Simulation summary

At the r²SCAN level, cubic nickel ruthenium selenide Ni8RuSe8 in Fm-3m, no. 225 shows a net moment of 0.03 μB/atom.

According to r2SCAN + SOC, D022 vanadium trialuminide (remark: The undoped crystal's own electrons and holes change the coefficient by 10 μV/K or more up to 10²¹ per cm³ at 300 K, up to 10²¹ at 600 K and up to 10²¹ at 900 K, and the second set's often at heavier doping and lower temperature too. Those values hang on the overlap, and on giving electrons and holes the same relaxation time. HSE06 gives these bands no gap) has a undoped Seebeck coefficient (300 K) of 2 μV/K, a undoped Seebeck coefficient (600 K) of 3 μV/K and a undoped Seebeck coefficient (900 K) of 5 μV/K.

At the GW (G0W0 from r2SCAN) level, SrGeO3 in Pm-3m shows a theoretical least direct gap of 3.31 eV, a quasiparticle weight at valence top of 0.78, a quasiparticle weight at conduction bottom of 0.84, a theoretical band gap with spin-orbit coupling of 2.57 eV and a theoretical least direct gap with spin-orbit coupling of 3.29 eV. As measured, it has a smallest direct gap of 3.5 eV (cubic perovskite) and a band gap of 2.7 eV (cubic perovskite).

According to PET-OMat-S (machine-learned potential), Ca3Fe2O4Cl2 in I4/mmm has a shear modulus (Hill average) of 33.61 GPa, a Young's modulus (Hill average) of 86.49 GPa, an elastic constant C11 of 158.8 GPa, an elastic constant C12 of 94.09 GPa, an elastic constant C13 of 29.30 GPa and an elastic constant C33 of 69.99 GPa.